First-principles data

Calculations on hexagonal GaMnPt (P63/mmc) with r2SCAN meta-GGA yield a net magnetic moment μ of 1.4 Bohr magnetons per atom. As measured, GaMnPt (P63/mmc) has a saturation moment per atom of 0.8767 μB (Ni2In type, powder, 4 K, VSM magnetometry). Calculations on C2SbSc3 (P63/mmc) with r2SCAN meta-GGA yield an optical reflectivity R at 450 nm of 43 %, an optical reflectivity R at 550 nm of 47 %, an optical reflectivity R at 633 nm of 44 % and an optical reflectivity R at 650 nm of 43 %. With r2SCAN meta-GGA, we obtain for Sr2AgPtO6 (P21/c) a Pt a-axis RMS displacement at 298 K of 0.071 Å, an RMS atomic displacement (Pt, b axis, 298 K) of 0.071 Å, a u_rms of Pt along c at 298 K of 0.068 Å, an O a-axis RMS displacement at 298 K of 0.101 Å, an RMS atomic displacement (O, b axis, 298 K) of 0.106 Å and a u_rms of O along c at 298 K of 0.102 Å. With r2SCAN meta-GGA, we obtain for Ga3Ir (Imm2) a mean Bader effective charge QB of Ir of -1.10 e and a mean Bader effective charge QB of Ga of 0.37 e. Calculations on Zn4Te3S (Pmn21) with HSEsol, of the electrons alone, at long wavelengths yield a birefringence of 0.030 and a refr. index of 2.624. With r²SCAN+rVV10 shifted to the HSE06 gap, we obtain for C16H15N3O (P-1) a long-wavelength refractive index of 1.77, an electronic contribution to the dielectric constant of 3.13, a real part of the complex refractive index at 589 nm of 1.82, a Δn(λ → ∞) of 0.171, an optical anisotropy Δn (589 nm) of 0.199 and an Abbe value of 22. Calculations on Bi2Sr5Te2 (R3) with r²SCAN+rVV10 yield a density of 5.50 g/cc, a signed distance to the hull of all other phases (positive above) of 84 meV per atom and a cohesive energy Ec of 3.67 eV/atom. With r2SCAN meta-GGA, we obtain for NbSi2Ti2 (P4/mbm) a unit cell dimension a of 6.700 Å and a lattice constant c of 3.417 Å. With r2SCAN meta-GGA, we obtain for P2S7Zn2 (C2) an αe of 1.39, an electron polaron binding energy of 48 meV, a polaronic electron mass of 1.2 mₑ, a Frohlich coupling strength for holes of 1.97, a hole polaron stabilization energy of 69 meV and an effective mass of the hole polaron of 2.6 mₑ. Calculations on Cl6HfOS (P21/c) with r²SCAN+rVV10 yield a mean Bader atomic volume of hafnium of 11.4 Å^3, a mean Bader atomic volume of oxygen of 15.5 Å^3, a mean Bader atomic volume of sulfur of 13.3 Å^3 and a mean Bader atomic volume of chlorine of 30.7 Å^3. With r2SCAN meta-GGA, we obtain for As2CaSnZn (Cmc21) a me* of 0.44 mₑ. With r2SCAN meta-GGA, we obtain for the (001) surface of Zn2PtO4 (P4122) a surface energy γ of 1.5 J/m². With r²SCAN+U, we obtain for FeO12P4 (C2/c) a conduction-band density-of-states effective mass of 3.4 mₑ, a 300 K effective density of conduction-band states NC of 1.6e+20 cm⁻³, an energy of the next same-spin conduction band above the lowest conduction band of 0.00 eV, an effective mass of holes of 1.6 mₑ, a hole DOS mass mdh of 6.4 mₑ and an effective density of states in the valence band at 300 K of 4e+20 cm⁻³. Calculations on Cs2Rb2HgSb2 (R-3m) (+2% biaxial strain in the (0001) plane) with PBEsol+D3 yield a calculated min. direct gap of 0.859 eV. With r2SCAN meta-GGA, we obtain for Sc2Mg3 (P4/mmm) a ħω_p of 2.73 eV, a Fermi-surface rms average of vF of 3.18 ×10⁵ m/s, an electrical resistivity times electron MFP of 24.0 ×10⁻¹⁶ Ω m², a ħω_p,min of 1.39 eV, a largest principal value of ωp of 3.19 eV and a best-axis ρλ of 18.2 ×10⁻¹⁶ Ω m². With RPBE, we obtain for ZB indium phosphide an enthalpy of formation of -0.2 eV/atom. Experimentally, it has a formation enthalpy of -22 kcal/mol.